MACE-MPA-0 (machine-learned potential) gives Ir3Ni [R-3m, no. 166] a mean atomic volume of 13.7 Å3/atom.
r2SCAN+rVV10 gives Y4CoAt5 [C2/m] a mean atomic volume of 34.8 Å3/atom.
r²SCAN gives titanium diarsenide [I4/mcm, no. 140] a mean atomic volume of 17.4 Å3/atom.
r2SCAN+rVV10 predicts that BaCdCl6Mg [P-31c, no. 163] has a mean atomic volume of 27.9 Å3/atom.
r²SCAN predicts that IrPY [P6_3/mmc, no. 194] has a mean atomic volume of 18.9 Å3/atom.
SCAN gives pyrite-type OsS2 [Pa-3] a mean atomic volume of 14.8 Å3/atom. In experiments on it, the volume is 14.79 Å³/atom (diffraction).
r²SCAN gives LaLiOSe [P4/nmm, no. 129] a mean atomic volume of 19.0 Å3/atom.
r2SCAN+U gives Mn3O8Si [C2/m, no. 12] a mean atomic volume of 8.9 Å3/atom.
MACE-MPA-0 (machine-learned potential) gives IrTi4 [I4/m, no. 87] a mean atomic volume of 16.1 Å3/atom.
PET-OMat-S (machine-learned potential) gives SrCuTeO6 [P-31c] (+2.4% biaxial strain in the (0001) plane) a mean atomic volume of 14.4 Å3/atom.
r2SCAN+rVV10 gives K2NpS4Sc [P2/m, no. 10] a mean atomic volume of 24.9 Å3/atom.
Stillinger-Weber (force field) gives HgS3Se2Zn4 [Imm2, no. 44] (-2.4% biaxial strain in the (100) plane) a mean atomic volume of 21.5 Å3/atom.
PET-MAD-S 1.6 (machine-learned potential) gives BiInSn [Cm, no. 8] a mean atomic volume of 28.4 Å3/atom.
HSE predicts that Ag2S2Sr [I4/mmm, no. 139] has a mean atomic volume of 21.5 Å3/atom.
GFN1-xTB (tight binding) predicts that In4AlN5 [Imm2] (+1.2% uniaxial strain along [010]) has a mean atomic volume of 16.3 Å3/atom.
r2SCAN+U predicts that Br6GaNpRb2 [P2_1/c, no. 14] has a mean atomic volume of 37.7 Å3/atom.
r2SCAN+rVV10 gives Mg2In2Te5 [P-3m1] a mean atomic volume of 32.3 Å3/atom.
GGA-PBEsol gives monoclinic ScOF [P21/c] a mean atomic volume of 11.3 Å3/atom. Experiment gives it a volume of 11.46 Å³/atom (diffraction).
r²SCAN predicts that NiAs-type niobium(II) sulfide has a mean atomic volume of 15.6 Å3/atom. In experiments on it, the volume is 15.42 Å³/atom (diffraction).
PET-OMat-S (machine-learned potential) gives Pd4W [R-3m, no. 166] a mean atomic volume of 15.4 Å3/atom.
r²SCAN predicts that Ag4Bi2Sr [R-3m, no. 166] has a mean atomic volume of 24.7 Å3/atom.
SevenNet-l3i5 (machine-learned potential) gives Co4FeMn5 [P4/mmm, no. 123] a mean atomic volume of 10.7 Å3/atom.
SCAN gives Ba2SrPbTe4 [P2/m] a mean atomic volume of 40.0 Å3/atom.
r²SCAN gives Pt5PbGe [P4/mmm] a mean atomic volume of 16.9 Å3/atom.
GGA-PBEsol gives FeMn2Pd2Pt [P4mm, no. 99] (remark: not the ground state) a mean atomic volume of 14.0 Å3/atom.
r²SCAN gives Er2Ge4Nb3 [Pnma, no. 62] a mean atomic volume of 18.6 Å3/atom.
r²SCAN gives krauskopfite (BaSi2O4(OH)2·2H2O) a mean atomic volume of 10.3 Å3/atom. As measured, it has a volume of 10.32 Å³/atom (diffraction).
r2SCAN+rVV10 gives Br6SbY [C2, no. 5] a mean atomic volume of 34.1 Å3/atom.
r²SCAN gives Mg7Ga3 [P63mc] a mean atomic volume of 21.0 Å3/atom.
EAM (force field) gives D022 Ni3Ta [I4/mmm, no. 139] a mean atomic volume of 11.9 Å3/atom. Experimentally, it has a volume of 12.26 Å³/atom (diffraction).
r²SCAN predicts that Bi2CoZr6 [P-62m, no. 189] has a mean atomic volume of 22.1 Å3/atom.
r2SCAN+rVV10 predicts that Cs2SbTl [Fm-3m, no. 225] has a mean atomic volume of 43.4 Å3/atom.